Formula; Space group; Case; Functional; Remark; Result; experiment
CaBi₅; Cmmm, No. 65; -; r2SCAN+rVV10; -; "absorption of a small sphere in water (400 to 700 nm) 10 μm²/μm³; absorption of a small sphere in water (700 to 1350 nm) 2.7 μm²/μm³"; -
hexagonal close-packed Nb; -; -; r²SCAN; -; volume 18.6 Å³ per atom; Nb (Im-3m): volume 17.98 Å³/atom (diffraction)
Fr₂RaSrBi₂; P4̄m2, No. 115; -; r2SCAN+rVV10; -; bulk modulus 14 GPa; -
HfNb₂Re₃; P4/mmm, No. 123; -; r²SCAN; -; "reflectance (450 nm) 51 %; reflectance (550 nm) 56 %; reflectance (633 nm) 56 %; reflectance (650 nm) 57 %"; -
Pd₆Au₂BP; R3̄, No. 148; -; r²SCAN; -; "electrons per atom (filled shells, Pd 4d) 9.2; band centre from the Fermi level (filled shells, Pd 4d) -2.99 eV; electrons per atom (filled shells, Au 5d) 9.7; band centre from the Fermi level (filled shells, Au 5d) -4.11 eV; electrons per atom (filled shells, B 2p) 2.3; band centre from the Fermi level (filled shells, B 2p) -4.79 eV"; -
Ag₂TaSe₄; P4̄2m, No. 111; -; r2SCAN+rVV10; -; "interband ε2 (3 eV) 6.0; interband ε2 (5 eV) 5.8"; -
wurtz-stannite Cu₂MgSiSe₄; -; (0 1 0) surface; the study of adsorption in HSE06 (starting from r2SCAN's structures); -; "adsorption energy of O by HSE06 1.08 eV; adsorption energy of S by HSE06 1.16 eV; adsorption energy of O less that of S by HSE06 -0.08 eV"; -
HfSiO4; I41/amd; P on Si's site; r²SCAN; some electrons of P_Si(-3) may be the host's own; metastable transition level above valence band (-2/-3) 5.02 eV; -
double perovskite Ba₂EuSbO₆; -; -; B3LYP; -; computed least direct gap 3.53 eV; -
RbRh₅S₈; C2/m, No. 12; -; r²SCAN; -; "field gradient Vzz (Rb) -5.02 ×10²¹ V/m²; field gradient's asymmetry (Rb) 0.76; quadrupole coupling size (Rb) 16.2 MHz; highest NQR line (Rb) 8.85 MHz"; -
Y₃PO₃; C2/m, No. 12; conduction electrons; HSE06 with spin–orbit coupling; -; "Seebeck coefficient at 600 K (doping 1e+18 per cm³) -771 μV/K; Seebeck coefficient at 600 K (doping 1e+19 per cm³) -573 μV/K; Seebeck coefficient at 600 K (doping 1e+20 per cm³) -376 μV/K; Seebeck coefficient at 600 K (doping 1e+21 per cm³) -186 μV/K"; -
CaTeF₆; Fm3̄m, No. 225; -; r2SCAN with spin–orbit coupling; -; "valence spin splitting 0.00 meV; valence spin splitting coefficient α 0.00 eV Å; conduction spin splitting 0.00 meV; conduction spin splitting coefficient α 0.00 eV Å"; -
Li₂CeUF₈; I4̄, No. 82; -; r2SCAN+U; -; "energy above hull 39 meV/atom; density 5.56 g/cm³"; -
Fe₅CoPt₆; Immm, No. 71; -; r²SCAN; -; formation energy -0.33 eV per atom; -
LiTlO₂; I4₁/amd, No. 141; -; HSE06; -; "computed least direct gap 2.52 eV; computed band gap with spin-orbit coupling 1.22 eV; computed least direct gap with spin-orbit coupling 2.51 eV"; -
BaBiF₆; P4₂/mcm, No. 132; -; r²SCAN; -; "quadrupole coupling size (Bi) 112 MHz; highest NQR line (Bi) 18.3 MHz"; -
AuCr₂Se₄; Fd3̄m, No. 227; -; r²SCAN; -; "mean phonon frequency (Au) 69 cm-1; mean phonon frequency (Cr) 206 cm-1; mean phonon frequency (Se) 156 cm-1"; -
Na₆ZnO₄; P6₃mc, No. 186; -; HSE06; -; volume 13.1 Å³ per atom; -
Cs2MnP2Se6; P21/c; -; r2SCAN+rVV10; -; "energy above hull 0.0 meV/atom; cohesive energy 3.40 eV/atom; density 4.34 g/cm³"; -
LaIr2B2N; I4/mmm; -; r²SCAN; -; "lattice constant a 3.894 Å; lattice constant c 10.12 Å"; -
LaNpSn6; P4/mmm; -; r²SCAN; -; volume 26.8 Å³ per atom; -
NbMn4Ru; F-43m; -; r²SCAN; -; "plasma frequency 2.19 eV; rms Fermi velocity 1.63 ×10⁵ m/s; resistivity times mean free path 18.5 ×10⁻¹⁶ Ω m²"; -
Na₂CrF₈; C2/m, No. 12; -; r²SCAN; -; "nearest neighbours (Cr–F) 1.73 Å; nearest neighbours (F–F) 1.99 Å; nearest neighbours (Na–F) 2.27 Å"; -
Y₆Pt₅Cu; Immm, No. 71; -; r²SCAN; -; volume 21.1 Å³ per atom; -
BaAg₂GeSe₄; I4̄2m, No. 121; -; HSE06; -; formation energy -0.86 eV per atom; -
InGaN₂; Pmc2₁, No. 26; -; r²SCAN; -; "largest longitudinal e 1.01 C/m²; largest longitudinal d 4.9 pC/N; largest shear d 7.2 pC/N; size of hydrostatic d 0.1 pC/N; largest longitudinal g 41.9 mV m/N; largest thickness coupling k2 2.9 %"; -
GdLu₃S₆; P2₁/m, No. 11; -; r²SCAN; -; "mean phonon frequency (Gd) 103 cm-1; mean phonon frequency (Lu) 104 cm-1; mean phonon frequency (S) 242 cm-1"; -
Zr₈Fe₂Pd; C2/m, No. 12; -; r²SCAN; -; "elastic constant (C44) 44.2 GPa; elastic constant (C55) 31.6 GPa; elastic constant (C66) 48.1 GPa; elastic constant (C15) -0.1 GPa; elastic constant (C25) -3.8 GPa; elastic constant (C35) 1.1 GPa"; -
TiVMoPt; F4̄3m, No. 216; -; r²SCAN; -; "shear modulus 86.2 GPa; Young's modulus 227 GPa; Poisson ratio 0.32; density 10.9 g/cm³; hydrostatic bulk modulus 206 GPa; universal anisotropy index 0.01"; -
Hg3ZnSe2Te2; R3m; -; GGA-PBEsol; -; "shear modulus (Hill average) 15.80 GPa; Young's modulus (Hill average) 42.72 GPa; elastic constant C11 73.08 GPa; elastic constant C12 36.89 GPa; elastic constant C13 33.15 GPa; elastic constant C33 80.47 GPa"; -
CaYFe₂O₆; Pmn2₁, No. 31; -; r2SCAN+U shifted to the HSE06 gap; -; "refractive index at long wavelengths 2.71; electronic permittivity 7.34; refractive index at 589 nm 2.24; birefringence at long wavelengths 0.724; birefringence at 589 nm 1.191; onset of direct absorption at 1 per μm 1.43 eV"; -
Ba₅Ga₅Si; P6̄m2, No. 187; antimony atom occupying a silicon lattice site, 1 out of 4; r²SCAN; doubtful; density of states within about 0.4 eV of the Fermi level 0.301 states/eV per atom; -